InSbO₄ in Cmmm, #65
functional: HSE
formation energy from the elements: -1.51 eV per atom

IrSeI in P4₂/mmc, #131
functional: r2SCAN+D4
formation energy from the elements: -0.21 eV per atom

K₄CdP₂ in R3̄m, #166
functional: r2SCAN+rVV10
formation energy from the elements: -0.46 eV per atom

FeNbBr6 in C2
functional: r2SCAN+U
formation energy from the elements: -0.96 eV per atom

TaVH₃ in P4/nmm, #129
functional: r²SCAN
formation energy from the elements: -0.21 eV per atom

BiC₂O₃ in C2/m, #12
functional: r2SCAN+rVV10
formation energy from the elements: -0.90 eV per atom

TiO(OH)₂ in Pbam, #55
functional: r²SCAN
formation energy from the elements: -2.11 eV per atom

α-Li₃Sb
functional: r2SCAN+D4
formation energy from the elements: -0.60 eV per atom

Cs2HfF6 in Fm-3m
functional: r²SCAN
formation energy from the elements: -3.69 eV per atom

CrSeBr in I41md
functional: r²SCAN
formation energy from the elements: -0.95 eV per atom

C15 YIr₂ in Fd3̄m, #227
functional: GGA-PBEsol
formation energy from the elements: -0.79 eV per atom
experiment: formation enthalpy = -178 kJ/mol (by direct-synthesis calorimetry)

Zr5Si3C in P63/mcm
functional: r²SCAN
formation energy from the elements: -0.93 eV per atom

Sc2PtCd in Fm-3m
functional: r²SCAN
formation energy from the elements: -0.79 eV per atom

Sr₂ZrNbO₆ in P4/mmm, #123
functional: GGA-PBEsol
formation energy from the elements: -3.15 eV per atom

Th₂BeSiB₂ in Imm2, #44
functional: r²SCAN
formation energy from the elements: -0.49 eV per atom

HgAl₂Te₄ in I4̄2m, #121
functional: r2SCAN+rVV10
formation energy from the elements: -0.44 eV per atom